First-principles data

## NbPd2 (Immm)
SevenNet-l3i5 (machine-learned potential) results
lowest ω_opt(Γ) (< 0 if imaginary): 127.2 cm⁻¹

## melt-quenched amorphous Ge3PSe2S4
r²SCAN+rVV10 results
remark: a learned potential made the glass
high-frequency dielectric constant: 6.27
static dielectric constant ε0: 9.14

## SbTeSe3 (No. 11)
r²SCAN+rVV10 results
plasma energy ħω_p: 2.76 eV
vF,rms: 10.6 ×10⁵ m/s
ρ0λ product: 68.6 ×10⁻¹⁶ Ω m²
min. plasma freq.: 0.20 eV
Drude plasma energy (maximum over directions): 4.76 eV
ρλ product along the best axis: 23.0 ×10⁻¹⁶ Ω m²

## indium tin oxide (In4Sn3O12) (No. 1), F_O center, Wyckoff position 1a at (0.08, 0.59, 0.91), chemical potentials most favourable to the defect
r²SCAN with HSE06 band edges results
remark: further charges may be stable; Its formation energy is below zero at every Fermi level, so either the crystal takes up this defect in bulk, or a competing phase that would limit it isn't listed
defect formation energy at the valence band maximum (q = +1): -3.00 eV
defect formation energy at the valence band maximum (q = 0): -0.27 eV

## C8H15NO2 (P-1)
r²SCAN+rVV10 results
EFG tensor eigenvalue Vzz for N: 2.61 ×10²¹ V/m²
N-site field-gradient asymmetry parameter: 0.14
abs(CQ) for N: 1.29 MHz
highest ν_NQR(N): 1.01 MHz

## Hf-Nb compound Hf2Nb7 (No. 12)
PET-OMat-S (machine-learned potential) results
formation enthalpy: 0.04 eV atom⁻¹

## scandium tin nitride (Sc6Sn2N) (No. 225)
DFT (r2SCAN) results
mean atomic volume: 20.1 A^3/atom

## HfO2 (011) [Pbca]/CuAlS2 (101) [I-42d] heterojunction
r²SCAN+rVV10 with HSE06 band edges results
band offset VBM(HfO2) − VBM(CuAlS2): -3.44 eV
band offset CBM(HfO2) − CBM(CuAlS2): -0.562 eV

## barium strontium calcium telluride (Ba2SrCaTe4) (No. 10)
r²SCAN+rVV10 results
m* of holes at 2° from the normal to (001): 0.60 m0
hole mass transverse to that direction: 0.69 m0

## junction between Si and Si0.375Ge0.625, strained to Si0.6875Ge0.3125 (001)
HSE06 with spin–orbit coupling results
band offset CBM(Si0.375Ge0.625) − CBM(Si): 0.423 eV
band offset VBM(Si) − VBM(Si0.375Ge0.625): -0.497 eV
calculated band gap Eg of Si: 0.918 eV
calculated band gap Eg of Si0.375Ge0.625: 0.844 eV

## Ag-Cu compound Ag3Cu, (0001)-oriented film, ~9 Å thick, outermost Ag replaced by Zn
DFT-PBEsol results
average distance from each atom to its closest neighbor: 2.690 Å
vertical distance between the top and bottom atoms: 6.672 Å
distance from a substituted site to the nearest host atom in the film: 2.693 Å

## lithium platinum gallium oxide (Li4PtGaO6) (No. 5)
DFT (r2SCAN) results
site-projected magnetic moment of Pt: 0.31 μB

## Ir-Cu-Al compound IrCu2Al (No. 216)
DFT-PBEsol results
remark: without LO-TO splitting
ω_max(Γ): 314 cm⁻¹

## ZrTa3C4 (I4/mmm), neutral C vacancy (next to 4 Ta and 2 Zr), 32-atom cell, from the pure elements
MS-PBEl results
remark: doubtful: it includes the strain energy of another functional's geometry
ΔEf: 0.58 eV

## Cu3AsSe4 (I-42m), Sb substituting for Se, 1 in 16
hybrid DFT (HSE06) results
D(E) averaged from about 0.4 eV below to about 0.4 eV above EF: 0.135 states/eV per atom

## Tl2OsF6 (P-3m1)
hybrid DFT (HSE06) results
calculated bandgap: 2.21 eV

## MoB (I41/amd)
DFT (r2SCAN) results
mean atomic volume: 10.3 A^3/atom
observed: volume 10.23 Å³/atom (diffraction)

## amorphous Ti56Ta25Bi19 oxide
r²SCAN+rVV10 results
remark: a learned potential made the glass
mass density (ρ): 6.061 g cm⁻³
E: 87.712 GPa
mean cation coordination number: 5.581
bond length (mean): 2.019 Å
ΔE_form: -2.925 eV atom⁻¹

## Ca2Zn3InAl4 (P-4m2)
DFT (r2SCAN) results
resistivity × MFP, worst axis: 37.1 ×10⁻¹⁶ Ω m²

## Mn2SiP4O14 (No. 15), (001)-oriented surface, outermost layer O, subsurface O and P
r²SCAN+U results
atom-projected moment m of the Mn atoms closest to the surface: 4.14 μB

## In-Ga compound In5Ga2 (No. 2)
DFT (r2SCAN) results
In 5s partial density of states at the Fermi level per eV per In atom: 0.096
In 5p partial density of states at the Fermi level per eV per In atom: 0.28
Ga 4s partial density of states at the Fermi level per eV per Ga atom: 0.072
Ga 4p partial density of states at the Fermi level per eV per Ga atom: 0.30

## MnTiO3 (manganese(II) titanate) (No. 63), at T = 300 K
r²SCAN+U results
ω at 50% κph accumulation: 56 cm⁻¹
ω at 90% κph accumulation: 430 cm⁻¹

## NaInGeS3 (P21/m)
r²SCAN+rVV10 results
effective hole mass parallel to b: 0.33 m0
mh* at 14° from [10−1]: 7.6 m0
mh* at 13° from [101]: 13 m0

## scandium hafnium tantalum germanide (ScHf4TaGe4) (No. 83), (100)-oriented surface
RPBE results
RPBE-calculated hydrogen adsorption energy ΔE_H*: -0.92 eV
ΔE_ads(OH) at the RPBE level: -2.477 eV
ΔE(*H) − ΔE(*OH) (GGA-RPBE): 1.56 eV